First-principles data

formula; symmetry; case; method; remark; result; measured
GaAl2PAs2(001) surface; Immm; slab thickness = 5.7 Å; LDA; doubtful: it includes the strain energy of another functional's geometry; specific surface energy 1.04 J/m2; -
AsN9; P21/c; -; the Bethe-Salpeter equation for an X-ray absorption spectrum (on r2SCAN's bands); at one of N's 9 sites; X-ray absorption cross section at the first maximum of the nitrogen K edge from the Bethe–Salpeter equation 8.14 Mb; -
MnP-type iridium monosilicide; Pnma; -; HSE06+D3; -; "lattice parameter along the a axis 5.513 Å; b-axis lattice constant 3.080 Å; cell length c 6.314 Å"; a = 5.546 Å (powder, on the paper's own axes)
PrAuGe; P63mc; -; PET-OMat-S (machine-learned potential); -; formation energy -0.84 eV/atom; -
RhNpO4; I41md; -; r2SCAN+U; -; "average QTAIM charge of Rh 1.45 e; average QTAIM charge of Np 2.70 e; average QTAIM charge of O -1.04 e"; -
MgHfO3; R-3; -; PBEsol; -; "arithmetic mean of the Voigt and Reuss shear moduli 77.34 GPa; Young's modulus (Voigt–Reuss–Hill average) 198.9 GPa; C11 295.7 GPa; C12 135.5 GPa; C13 82.02 GPa"; -
CeCrPO; P4/nmm; -; r2SCAN; -; "Ce 5d partial density of states at the Fermi level per eV per Ce atom 0.11; Ce 4f partial density of states at the Fermi level per eV per Ce atom 1.93; Cr 3d partial density of states at the Fermi level per eV per Cr atom 0.61; P 3p partial density of states at the Fermi level per eV per P atom 0.18; O 2p partial density of states at the Fermi level per eV per O atom 0.028"; -
Cs3Rb2NpF9; P-3m1; 237Np Mössbauer spectrum; r2SCAN; -; Np IS vs. NpAl2 -7 mm/s; -
Ca2HfZrO6; C2/m; -; HISS+SOC; -; calculated bandgap 5.50 eV; -
iron triiodide; R-3; -; r2SCAN; -; maximum spin magnetic moment on a single atom 3.770 μB; -
Sr5Ta4O15; P-3c1; free holes; HSE06 with spin–orbit coupling; The holes are so heavy that they may hop rather than move in bands, which the calculation assumes; "thermoelectric power at 300 K and a carrier density of 1e+18 cm⁻³ 803 μV K⁻¹; thermoelectric power at 300 K and a carrier density of 1e+19 cm⁻³ 605 μV K⁻¹; thermoelectric power at 300 K and a carrier density of 1e+20 cm⁻³ 406 μV K⁻¹; thermoelectric power at 300 K and a carrier density of 1e+21 cm⁻³ 207 μV K⁻¹"; -
Tl2MnSnF6; R-3; -; r2SCAN+U; -; net magnetic moment μ 0.00 μ_B/atom; -
Ba3Al3Si2; Cmcm; -; r2SCAN; -; "ρ 3.81 g/cm3; decomposition energy (negative if stable) 46 meV/atom; cohesive energy (E_coh) 3.67 eV/atom; total density of states (TDOS) at E_F 0.32 per eV per atom"; -
CaHf2WO8; Cmmm; -; r2SCAN; -; "electronic part of the relative permittivity (ε_el) 4.72; ε_ionic 35.6; n 2.17; optical birefringence 0.089; sub-gap reflectivity R 0.136; optical polarizability 20.0 Å³ per formula unit"; -
Nb3Rh2In3; P-62m; -; r2SCAN; -; "modulus of rigidity 69.3 GPa; Young's modulus (Y) 182 GPa; Poisson's coefficient ν 0.31; ρ 9.45 g/cm3; bulk modulus under hydrostatic loading 160 GPa; universal anisotropy index A^U 0.14"; -
MgAg2MnO4; P2/m; biaxially strained by -0.75% in the (001) plane; HSE06; -; "lattice parameter along the a axis 5.184 Å; b-axis lattice constant 2.947 Å; cell length c 6.404 Å; ρ 6.360 g/cm3; mean distance to the closest neighbouring atom 1.961 Å; shortest Ag–X distance (X in the first shell) 2.077 Å"; -